CoS2 (cobalt disulphide) (space group Pa-3, #205) by BLYP => isotropic shear modulus 51.6 GPa, isotropic Young's modulus 131 GPa, isotropic Poisson's ratio 0.274, elastic constant C11 151 GPa, elastic constant C12 70.0 GPa, elastic constant C13 70.0 GPa
ZrTiNb2N2 (space group Pm), on the lattice of ZrTiMo2N2 by r2SCAN-L => density of states within about 0.2 eV of the Fermi level 0.397 states/eV per atom
sanguite (potassium trichloridocuprate(II)) by r2SCAN+U+rVV10 => magnetic moment 0.00 μB/atom
TaCs3S2Se2 (space group Fmm2, #42), -2% biaxial strain in the (001) plane by DFT (r2SCAN) => lowest optical phonon at the zone centre (negative if imaginary) 32.76 cm⁻¹
InSbSSe2 (space group P3m1) by HSE06+D3(BJ) => electron effective mass 0.17 m_e
In4AlSb3P2 (space group Cm), +0.5% biaxial strain in the (001) plane by DFT (r2SCAN) => longest distance from Al to its first shell of neighbours 2.688 Å, strain normal to the (001) plane -0.486 %
Sc6Zr2C6NH (space group Fm-3m) by DFT (PBEsol) => bulk modulus 178 GPa
Ti2Hf3As3 (space group P6_3/mcm, #193) by DFT (r2SCAN) => electrons per atom (filled shells, Hf 5d) 3.2, band centre from the Fermi level (filled shells, Hf 5d) -2.83 eV, electrons per atom (filled shells, Ti 3d) 3.1, band centre from the Fermi level (filled shells, Ti 3d) -1.91 eV, electrons per atom (filled shells, As 4s) 1.5, band centre from the Fermi level (filled shells, As 4s) -12.59 eV
melt-quenched amorphous Fe72W13B15 (at.%) by DFT (r2SCAN) (remark: a learned potential made the glass) => harmonic heat capacity (100 K) 0.186 J/(g K), harmonic heat capacity (150 K) 0.254 J/(g K), harmonic heat capacity (200 K) 0.292 J/(g K), harmonic heat capacity (250 K) 0.316 J/(g K), harmonic heat capacity (300 K) 0.331 J/(g K), harmonic heat capacity (400 K) 0.348 J/(g K)
wurtzite-stannite Cu2MgSiS4, -1.2% biaxial strain in the (010) plane by DFT (PBEsol) => lowest optical phonon at the zone centre (negative if imaginary) 55.94 cm⁻¹, mean electronic relative permittivity 6.917, long-wavelength refractive index (mean over directions) 2.630
BiCa3Te (space group Cmce, #64) by r2SCAN with spin–orbit coupling => r2SCAN gap with the coupling 0.35 eV
Na3Sr3AlP4 (space group P63mc) by r2SCAN+rVV10 => energy above hull 0.0 meV/atom, cohesive energy 3.48 eV/atom, density 2.88 g/cm³
NiIrWV (space group Pmmm, #47) by DFT (LDA) => formation energy -0.27 eV/atom
Al2Li2Se3Te (space group C2, #5) by DD-PBE0 => computed smallest direct gap 3.929 eV
Ge2SeS (space group Pmc2_1, #26), N_S, in the growth that favours it most by r2SCAN+rVV10 with HSE06 band edges (remark: further charges may be stable) => formation energy with Fermi level at valence band top (charge +1) 2.42 eV, formation energy with Fermi level at valence band top (charge 0) 2.30 eV, formation energy with Fermi level at valence band top (charge -1) 2.62 eV
Au2SrO4 (space group P4_2/mmc, #131) by r2SCAN+rVV10 => density 8.18 g/cm³, energy above competing phases 138 meV/atom, cohesive energy 4.14 eV/atom
Sn2PbI6 (space group R-3m, #166) by r2SCAN shifted to the HSE06 gap with spin–orbit coupling => refractive index at long wavelengths 2.63, electronic permittivity 6.91, refractive index at 589 nm 3.00, birefringence at long wavelengths 0.083, birefringence at 589 nm 0.182, onset of direct absorption at 1 per μm 2.21 eV
AlGaN2 (space group I-42d, #122), Si_Al by DD-RSH-CAM => transition level above valence band (+1/0) 4.82 eV, transition level below conduction band (+1/0) 0.05 eV
TiV2O4 (space group Fd-3m), (311) surface, ending in 4 O over Ti, 3 V, Ti, 4 O and V, from the bulk band edges by r2SCAN+U => surface electron affinity 2.59 eV
C14H9BrO3S (space group P2_1, #4) by r2SCAN with spin–orbit coupling => r2SCAN gap with the coupling 2.10 eV
AgZn3InS5 (space group P1) by DFT (r2SCAN) => lattice constant a 6.433 Å, lattice constant b 6.788 Å, lattice constant c 10.38 Å, density 4.485 g/cm³, mean distance to the nearest neighbour 2.359 Å, shortest distance from In to its first shell of neighbours 2.455 Å
wurtzite InP (space group P63mc) by G0W0 with spin-orbit coupling => computed band gap 1.50 eV [measured: InP (P63mc): band gap = 1.42 eV (nanostructure, 300 K, photoluminescence)]
AlY3Po6(021) surface (space group Cmc2_1, #36) by DFT (r2SCAN) => surface energy 0.34 J/m2
PdRhLa(001) surface (space group Imma, #74), top layer a half layer of Rh, then La by DFT (r2SCAN) => tensile surface stress averaged over directions 2.1 N/m